Ba₃Pd₂Sn₄ in C2/m, No. 12 by DFT-r2SCAN => shear modulus 19.8 GPa, Young's modulus 51.4 GPa, Poisson ratio 0.30, density 6.26 g/cm³, hydrostatic bulk modulus 38.8 GPa, universal anisotropy index 0.46
Ca₂SnO₄ in Pbam, No. 55 by DFT-r2SCAN => shear modulus 71.1 GPa, Young's modulus 181 GPa, Poisson ratio 0.27, density 4.79 g/cm³, hydrostatic bulk modulus 132 GPa, universal anisotropy index 0.37; vs expt.: bulk modulus = 125 GPa (orthorhombic Pb2PtO4-type, 300 K, high-pressure synchrotron powder XRD)
C₂H₁₄Mn₂N₂O₁₀P₂ in P1, No. 1 by r²SCAN+U+rVV10 => shear modulus 18.2 GPa, Young's modulus 49.2 GPa, Poisson ratio 0.35, density 2.44 g/cm³, hydrostatic bulk modulus 50.4 GPa, universal anisotropy index 1.3
BaPd₃In₂ in P6/mmm, No. 191 by DFT-r2SCAN => shear modulus 39 GPa, Young's modulus 102 GPa
AgZn₂Al₃ in Cmc2₁, No. 36 by DFT-r2SCAN => shear modulus 41.4 GPa, Young's modulus 107 GPa, Poisson ratio 0.29, density 5.23 g/cm³, hydrostatic bulk modulus 82.6 GPa, universal anisotropy index 0.45
Ca₆Bi₃O₂ in I4/mmm, No. 139 by r²SCAN+rVV10 => shear modulus 21.7 GPa, Young's modulus 56.7 GPa, Poisson ratio 0.31, density 5.27 g/cm³, hydrostatic bulk modulus 49.6 GPa, universal anisotropy index 2.1
Ti₅P₃ in P6₃/mcm, No. 193 by DFT-r2SCAN => shear modulus 63 GPa, Young's modulus 166 GPa
Sr₂Ti₂As₂OF₂ in I4/mmm, No. 139 by DFT-r2SCAN => shear modulus 48.7 GPa, Young's modulus 122 GPa, Poisson ratio 0.25, density 4.93 g/cm³, hydrostatic bulk modulus 75.9 GPa, universal anisotropy index 0.40